Calculated properties

cubic La3ScO (lanthanum scandium oxide) (space group Pm-3m, no. 221) was studied in PET-OMat, quasi-harmonic to first order, at constant pressure, on a structure that the potential relaxed and DFT didn't, where its Cp at 300 K (MLIP) equals 121.0 J/(mol K).

cubic calcium chloride (CaCl2) (space group Fm-3m, no. 225) was studied in GGA-PBEsol, where its lowest zone-center optical phonon frequency (negative if imaginary) equals 158.8 cm-1, its mean coefficient of linear thermal expansion at T = 300 K equals 26.29 10⁻⁶/K, its Grüneisen coefficient at a temperature of 300 K equals 2.110, its heat capacity at constant pressure (300 K) equals 74.85 J/(mol K) and its S(298.15 K) equals 106.05 J/(mol K). Experiment gives CaCl2 (Pnnm) a linear thermal expansion coefficient of 22.3 10⁻⁶/K (300 to 463 K) and a standard entropy of 104.6 J/(mol K). Experiment gives CaCl2 (orthorhombic C35, Pnnm) a heat capacity of 72.61 J/(mol K) (298 K).

rock salt titanium carbide (TiC) (under an applied pressure of 6 GPa) was studied in GGA-PBEsol, where its mean coefficient of linear thermal expansion at T = 300 K equals 4.815 10⁻⁶/K, its Grüneisen coefficient at a temperature of 300 K equals 1.485, its heat capacity at constant pressure (300 K) equals 33.36 J/(mol K) and its S(298.15 K) equals 22.96 J/(mol K). When TiC (Fm-3m) at ambient pressure is measured, the linear thermal expansion coefficient is 7.2 10⁻⁶/K (nominal average value). When TiC (NaCl type, Fm-3m) at ambient pressure is measured, the heat capacity is 33.8 J/(mol K). When TiC (cubic, Fm-3m) at ambient pressure is measured, the standard entropy is 24.7 J/(mol K) (298 K).

cubic potassium iodide (KI) (space group Fm-3m, no. 225) was studied in GGA-PBEsol, where its mean coefficient of linear thermal expansion at T = 300 K equals 40.82 10⁻⁶/K, its Grüneisen coefficient at a temperature of 300 K equals 1.577, its heat capacity at constant pressure (300 K) equals 52.12 J/(mol K) and its S(298.15 K) equals 106.76 J/(mol K). In the lab, KI (Fm-3m) shows a linear thermal expansion coefficient of 40 10⁻⁶/K (300 K), a Grüneisen parameter of 1.47 (NaCl structure, high-temperature limit), a heat capacity of 52.93 J/(mol K) (298 K) and a standard entropy of 24.9 cal/(mol K) (298 K).

tetragonal Lu2InH2 (lutetium indium hydride) (space group I4/mmm, no. 139) (element: In) was studied in r2SCAN, harmonic, at constant volume, where its CV(298 K) from r2SCAN harmonic phonons equals 81.0 J/(mol K).

zinc blende gallium nitride (GaN) was studied in GGA-PBEsol, where its mean coefficient of linear thermal expansion at T = 300 K equals 3.879 10⁻⁶/K, its Grüneisen coefficient at a temperature of 300 K equals 0.846, its heat capacity at constant pressure (300 K) equals 35.58 J/(mol K) and its S(298.15 K) equals 32.78 J/(mol K). In the lab, GaN (P63mc) shows a heat capacity of 36 J/(mol K) and a standard entropy of 36.4 J/(mol K) (at 298 K, by low-temperature heat-capacity calorimetry). In the lab, GaN (hexagonal, P63mc) shows a linear thermal expansion coefficient of 5.59 10⁻⁶/K (used for in-plane mismatch).

Within GGA-PBEsol, rock salt hafnium nitride (HfN) (under an applied pressure of 6 GPa) is found to have a mean coefficient of linear thermal expansion at T = 300 K of 5.427 10⁻⁶/K, a Grüneisen coefficient at a temperature of 300 K of 1.779, a heat capacity at constant pressure (300 K) of 39.40 J/(mol K) and a S(298.15 K) of 42.82 J/(mol K). Measurements on HfN (Fm-3m) at ambient pressure find a heat capacity of 39.4 J/(mol K) (298.15 K). Measurements on HfN (cubic, Fm-3m) at ambient pressure find a standard entropy of 45.2 J/(mol K) (298 K). Measurements on HfN (fcc, Fm-3m) at ambient pressure find a linear thermal expansion coefficient of 6.9 10⁻⁶/K.

Within PBEsol, quasi-harmonic to first order, at constant pressure, with the electrons' part, if any, tetragonal CdTl3Bi intermetallic (space group I4mm, no. 107) is found to have a Cp at 300 K (PBEsol) of 132.5 J/(mol K).